First-principles data

crystal & symmetry & measured & method & result \\
\hline
ZrRb$_2$Cl$_6$ & R$\bar{3}$, no. 148 & ZrRb2Cl6 (Fm-3m): volume = 29.29 Å³/atom (diffraction) & r²SCAN+D3(BJ) & volume 29 Å3/atom \\
Mn$_2$Ca$_2$Si$_2$C & C2/m, no. 12 & - & r2SCAN & largest local spin moment inside an integration sphere 2.41 μB \\